DFT results

crystal	symmetry	system	theory	remark	result	expt.
Y2Rh3Al5	Cmc21	-	r2SCAN meta-GGA	-	closest Rh–Al contact distance 2.50 Å; closest Y–Rh contact distance 2.68 Å	-
Al₂ZnAg	R3m	-	r2SCAN meta-GGA	-	width of the hyperbolic region 0.00 eV; mean imaginary part of the interband dielectric function from 800 to 2500 nm 100	-
Hf2TiV6Mn3	Immm	-	PET-OMat-S (machine-learned potential)	-	VRH shear modulus G 61.32 GPa; Young's modulus (Voigt–Reuss–Hill average) 164.1 GPa; highest Γ-point phonon frequency of the simulation cell 291.9 cm-1; TiV₂Mn–HfV₂Mn mixing energy (Immm endmembers as reference) 3.585 meV atom⁻¹; VRH Poisson's ratio 0.338; polycrystalline longitudinal sound velocity 5.439 km/s	-
In₂Pt₃	P6₃/mmc	-	r2SCAN meta-GGA	-	Pt root mean square displacement (1D RMSD) at 0 K 0.031 Å; In root mean square displacement (1D RMSD) at 0 K 0.036 Å	-
PbSe2	Pa-3	+1.2% biaxial strain in the (111) plane	DFT (PBEsol)	-	energy difference ΔE with respect to the unstrained lattice 0.663 meV atom⁻¹; average in-plane stress (σxx + σyy)/2 (tensile > 0) 0.294 GPa	-
Nb₂NiCaN₄	Cmcm	-	r2SCAN meta-GGA	-	volume magnetization μ0M 0.016 T; Fermi-level spin polarization 6 %	-
Sn₂Mn₃	Pnma	-	mTASK	-	DOS near EF (about ±0.4 eV) 0.435 states/eV per atom; spin polarization ratio near the Fermi energy -47.93 %; maximum local spin moment 3.732 μB	ordered moment = 3 μB (powder, for Mn, neutron diffraction at low temperature)
Co₃Si	Pm3̄m	+1.5% biaxial strain in the (111) plane	r2SCAN meta-GGA	doubtful: the run may have ended in a false, metastable or unconverged electronic or spin state	lowest zone-centre optic mode frequency (negative when imaginary) 177.6 cm-1	-
(101) Al₄Cr₃ surface	I4/mmm	a half-occupied layer of Cr termination above Al and Cr	r2SCAN meta-GGA	-	E_surf 1.86 J/m^2	-
(110) Bi₂Sr₃BaO surface	I4mm	a half-occupied layer of Sr termination above BaSrBi₂O, from the bulk band edges	r2SCAN+rVV10	-	surface electron affinity 1.47 eV	-
V₃IrO₉	C2/c	vanadium interstitial, in the growth that favours it most	r2SCAN with HSE06 band edges	-	E_f(q = +3, EF = E_VBM) 2.39 eV	-
Zn₂Li₃SbO₆	C2/m	Si replacing Sb	HSE06 hybrid DFT	-	(−/0) defect level above the top of the valence band 0.92 eV; (−/0) defect level below the bottom of the conduction band 3.63 eV	-
SnAu₂S₃	Cmc2₁	p-type conduction	r2SCAN+SOC	-	Seebeck coefficient at 300 K and a carrier concentration of 1e+18 cm⁻³ 485 uV/K; Seebeck coefficient at 300 K and a carrier concentration of 1e+19 cm⁻³ 290 uV/K; Seebeck coefficient at 300 K and a carrier concentration of 1e+20 cm⁻³ 120 uV/K; Seebeck coefficient at 300 K and a carrier concentration of 1e+21 cm⁻³ 35 uV/K	-
Ba4Ru2WO12	R3m	-	HSE06 hybrid DFT	-	calculated bandgap energy 1.84 eV	-
Ag2AlSn3Ge3	Pmma	-	r2SCAN meta-GGA	-	atomic volume 24.7 Å³ per atom	-
In₂Eu₃P₄	Pnnm	-	RPBE	-	site-resolved spin magnetic moment of Eu 6.78 μB	-